Computed values

1. tetragonal YScIn<sub>2</sub>N<sub>4</sub> in P4mm: HSE03 computed direct band gap 1.522 eV
2. SiGe in P-6m2: HSE06@PBE computed direct band gap 1.085 eV
3. trigonal MgZn<sub>2</sub>O<sub>3</sub> in P3m1, -4.5% biaxial strain in the (10-10) plane, other dimensions held: HSE06@PBE computed direct band gap 3.051 eV [experiment: MgZn2O3 (alloy, P63mc): band gap 3.99 eV (film, optical transmission)]
4. tetragonal PbTiO<sub>3</sub> in P4mm, +2% biaxial strain in the (001) plane: mBJ computed direct band gap 2.514 eV
5. orthorhombic ordered Ge<sub>0.625</sub>Si<sub>0.375</sub> in Pmm2, +0.75% uniaxial strain along [100]: TPSS computed direct band gap 0.578 eV
6. orthorhombic ordered Sn<sub>0.2</sub>Ge<sub>0.1</sub>Si<sub>0.7</sub> in Imm2: DFT-HSE06 computed direct band gap 0.520 eV
7. tetragonal Ca<sub>2</sub>TiSiO<sub>6</sub> in P4/mmm, +1% uniaxial strain along [110]: GW (G0W0 from PBE) computed direct band gap 4.255 eV
8. monoclinic MgGa<sub>2</sub>S<sub>2</sub>Se<sub>2</sub> in C2, +0.75% biaxial strain in the (001) plane: HSE06@PBE computed direct band gap 3.224 eV
9. phenacite-type Ge<sub>3</sub>N<sub>4</sub>, started as P63/m: HSE06@PBE computed direct band gap 3.421 eV
10. rhombohedral KS<sub>3</sub>Br in R3m: SCAN computed direct band gap 1.968 eV
11. spinel ZnGa<sub>2</sub>O<sub>4</sub> in Fd-3m: HSE06@PBE computed direct band gap 4.452 eV
12. GeSi3O8 in Immm, +1.5% shear strain between [010] and [001]: DFT-HSE06 computed direct band gap 5.430 eV